DFT results

At the DFT-r2SCAN level, trigonal NaKSiF6 (P312) shows a calculated band gap of 7.90 eV.
According to HISS, the (110) surface of Ta3Nb4Rh (P4/mmm) (6.9 Å film) has a calculated band gap of 0.00 eV.
At the DFT-r2SCAN level, orthorhombic RhPdO4 (Fdd2) shows a calculated band gap of 0.00 eV.
According to DFT-HSE06, InGa3P4 (Pmm2) has a calculated band gap of 2.17 eV.
According to DFT-HSE06, monoclinic Hf2Cs3P5S18 (Cc) has a calculated band gap of 3.16 eV.
At the DFT-HSE06 level, cubic AlCuIrMg (F-43m) shows a calculated band gap of 0.00 eV.
According to DFT-HSE06, rhombohedral Hf3RhS6 (R-3) has a calculated band gap of 0.00 eV.
According to DFT-r2SCAN, monoclinic NbB (P2_1/m) has a calculated band gap of 0.00 eV. As measured, NbB (B_f, Cmcm) has a band gap of 0 eV (a metal, no gap).
According to DFT-HSE06, orthorhombic Mn2ZnCs2TeF6 (C222_1) has a calculated band gap of 3.46 eV.
At the DFT-HSE06 level, the rhombohedral SnScO2 (11-20) surface (R-3m) (d_slab = 9.6 Å) shows a calculated band gap of 0.00 eV.
According to DFT-PBEsol, In2AlGaSe6 (P1) (at 6 GPa) has a calculated band gap of 0.92 eV.
At the DFT-HSE06 level, rhombohedral AmKPo2 (R-3m) shows a calculated band gap of 0.00 eV.
According to DFT-HSE06, tetragonal Ce3GeO8 (I-42m) has a calculated band gap of 3.41 eV.
According to vdW-DF-C09, monoclinic Ti6CdLi2C3 (Cm) has a calculated band gap of 0.00 eV.
According to DFT-HSE06, AgAuCl2 (C2/m) has a calculated band gap of 3.33 eV.
According to DFT-HSE06, triclinic CuCd2P2O8 (P-1) has a calculated band gap of 4.11 eV.
At the DFT-HSE06 level, tetragonal PbSrO3 (I4/mcm) (same cell size and shape as SrRuO3) shows a calculated band gap of 2.02 eV. Experimentally, unstrained PbSrO3 (Pnma) has a band gap of 1.76 eV (optical).
At the DFT-HSE06 level, cubic La2CaSe4 (Fd-3m) shows a calculated band gap of 3.10 eV.
At the DFT-HSE06 level, tetragonal AlGa3P4 (I-42m) shows a calculated band gap of 2.28 eV.
At the DD-r2SCANH with spin-orbit coupling level, Cd3ZnTe4 (P-43m) shows a calculated band gap of 1.71 eV.
According to DFT-HSE06, NiWO4 (C2/m) has a calculated band gap of 4.72 eV. Measurements on NiWO4 (wolframite, P2/c) find a band gap of 2.97 eV.
At the OFR2 level, Y5SbP4 (Immm) (+6.75% shear strain between [010] and [001]) shows a calculated band gap of 0.00 eV.
According to DFT-r2SCAN, tetragonal Sn2GaAu7Sb2 (I4/mmm) has a calculated band gap of 0.00 eV.
At the DFT-r2SCAN level, tetragonal Ga4Rh3NiY2 (P-4m2) shows a calculated band gap of 0.00 eV.
According to G0W0 from r2SCAN, plus r2SCAN's shift by spin-orbit coupling, cubic KI (Fm-3m) (geometry: r2SCAN-rVV10) has a calculated band gap of 6.27 eV. Measurements on it find a band gap of 6.2 eV (B1 (NaCl-type)).
At the HSE03 level, monoclinic Al2InNSb2 (Cm) (same cell size and shape as InGa2NSb2) shows a calculated band gap of 0.00 eV.
At the GW (G0W0 from r2SCAN) level, rhombohedral WMgF6 (R-3) shows a calculated band gap of 4.16 eV.
At the HSE06+D3 level, monoclinic C5FeO5 (C2/c) shows a calculated band gap of 4.90 eV.
At the DD-PBE0 level, orthorhombic Al5GaP6 (Pmm2) (same cell size and shape as GaAl5As6) shows a calculated band gap of 2.35 eV.
At the DFT-PBE level, orthorhombic LaGaO3 (Pnma) shows a calculated band gap of 3.31 eV. Measurements on it find a band gap of 4.4 eV (orthorhombic perovskite).
At the DFT-HSE06 level, Rb3CrH6 (Fm-3m) shows a calculated band gap of 4.85 eV.
According to DFT-HSE06, cubic Zn7CdSe8 (F-43m) has a calculated band gap of 2.15 eV.